Calculated properties

NiZnGe (Imma) / DFT (PBEsol) / K$_0$ 118 GPa
KMgN$_3$O$_6$ (No. 146) / DFT (PBEsol) / K$_0$ 35 GPa
Na$_2$AgSb (No. 63) / r²SCAN+rVV10 / K$_0$ 28 GPa
In2CN2O2 (P63/mmc) / r2SCAN meta-GGA / K$_0$ 148 GPa
SmPt4Al6 (P-6m2) / r2SCAN meta-GGA / K$_0$ 155 GPa
CaCo$_2$SbN (No. 63) / r2SCAN meta-GGA / K$_0$ 90 GPa
Ta$_6$Mo$_5$Pt (No. 71) / r2SCAN meta-GGA / K$_0$ 245 GPa
CsPd$_9$Sb$_4$ (No. 140), treated as non-magnetic / r2SCAN meta-GGA / K$_0$ 114 GPa
gamma-germanium selenide (No. 186) / r²SCAN+rVV10 / K$_0$ 33 GPa; vs experiment: GeSe (Pnma): bulk modulus 37.9 GPa
LaPd$_2$GeSb (No. 129) / r²SCAN+rVV10 / K$_0$ 115 GPa
Tl$_2$Zn(H$_2$P$_2$O$_7$)$_2$·2H$_2$O (No. 2) / r2SCAN meta-GGA / K$_0$ 24 GPa
Tl$_2$PdSe$_2$ (No. 55) / r²SCAN+rVV10 / K$_0$ 43 GPa